We ran DFT-r2SCAN on Sr₃Ni₃Cu in Cmcm, #63 and found that its density of states at the Fermi energy is 0.64 per eV per atom. We ran DFT-HSE06 on Gd₃BiSn₄O₁₄ in R3̄m, #166 and found that its calculated energy gap is 4.51 eV. We ran DFT-PBEsol on Y₃Te₂S₂ in C2/m, #12 (remark: without LO-TO splitting) and found that its maximum zone-center phonon frequency (no LO-TO splitting) is 282 cm^-1. We ran SevenNet-l3i5+D3(BJ) (machine-learned potential) on InBrCl₂ in P1, #1 and found that its enthalpy of formation is -1.19 eV per atom. We ran DFT-r2SCAN on HfSe₂ in Pnma, #62 and found that its calculated direct band gap is 0.643 eV. When HfSe2 (1T, P-3m1) is measured, the smallest direct gap is 2.02 eV (reflectivity). We ran DFT-HSE06 on beta-MgCl₂ and found that its ε∞ is 2.76, its optical index n is 1.66, its optical birefringence is 0.070, its below-bandgap Fresnel reflectance is 0.062 and its electronic polarizability αe is 5.84 Å³ per formula unit. As measured, MgCl2 (hexagonal) has a refractive index of 1.59 (at 589 nm, lower of two listed values). When YCuSnSe3 in P21/m is calculated with DFT-HSE06, the calculated lowest direct bandgap is 1.86 eV, the calculated band gap including spin-orbit coupling is 1.70 eV and the calculated minimum vertical band gap in the presence of SOC is 1.84 eV. We ran DFT-r2SCAN on ScHfPdAu in F4̄3m, #216 and found that its 5d-projected electron count per Au site in the occupied bands is 9.5 and its barycentre of the filled part of the Au 5d band referenced to the Fermi energy is -5.65 eV. We ran DFT-r2SCAN on Ag2BiSbSe4 in I-4m2 and found that its real part of the dielectric constant at a wavelength of 633 nm is 8.7 and its imaginary part of the dielectric constant at a wavelength of 633 nm is 20. When Rb₂Ga₂Se₃ in C2/m, #12 is calculated with r²SCAN+rVV10, the mean atomic volume is 29.4 A^3/atom. We ran Boltzmann equation in r²SCAN+U on Cu2V2O7 in P-1 (remark: without scattering by spins) and found that its κL,max/κL,min at 300 K from the r²SCAN+U phonon BTE is 1.68, its lattice thermal conductivity along the least conductive direction at 300 K (BTE, r2SCAN+U) is 2.19 W m⁻¹ K⁻¹, its Tr(κph)/3 at 300 K from the phonon Boltzmann equation at the r2SCAN+U level is 2.74 W m⁻¹ K⁻¹ and its κl,avg at T = 300 K and grain size d = 50 nm from r²SCAN+U is 2.0 W m⁻¹ K⁻¹. We ran r²SCAN+rVV10 shifted to the HSE06 gap on Li₂OsBr₆ in P3̄1m, #162 and found that its calculated excess of the optical onset over the energy gap is 0.01 eV, its direct-transition absorption coefficient α(589 nm) is 4.2 per μm and its ideal solar cell efficiency for a 0.5 μm thick absorber with direct absorption only is 29.6 %.